Calculated properties

Within TASK, niobium iron phosphide (NbFeP) (No. 216) (lattice parameters set to NbFeAs values) is found to have a highest spin magnetic moment among all atomic sites of 0.000 μ_B. zinc manganese oxide (ZnMnO3) (No. 148) was studied in GAM, where its highest spin magnetic moment among all atomic sites equals 3.176 μ_B. Within PBEsol+U, ilmenite-type nickel titanium oxide (uniaxial ε_[0001] = -1.5%, ε⊥ = 0) (remark: not the ground state) is found to have a highest spin magnetic moment among all atomic sites of 1.784 μ_B. In the lab, unstrained NiTiO3 (R-3) shows an ordered moment of 2.25 μB (powder, for Ni, neutron diffraction). YMn3Al3GaO12 (R-3) (spins up-up-down) was studied in DFT-PBEsol, where its highest spin magnetic moment among all atomic sites equals 3.140 μ_B and its energy relative to the ferromagnetically initialized state equals -24.80 meV per Mn atom. Within DFT-r2SCAN, CrCdO6I (No. 149) is found to have a highest spin magnetic moment among all atomic sites of 2.801 μ_B. CaFeOTe (No. 11) was studied in TASK, where its highest spin magnetic moment among all atomic sites equals 3.562 μ_B. A (110) slab of potassium nickel oxide (K2NiO2) (No. 139) (t_film = 11.1 Å) was studied in DFT-r2SCAN, where its highest spin magnetic moment among all atomic sites equals 1.331 μ_B. Within r2SCAN+rVV10, francium manganese bromide (FrMnBr3) (No. 194) (remark: not the ground state) is found to have a highest spin magnetic moment among all atomic sites of 4.589 μ_B.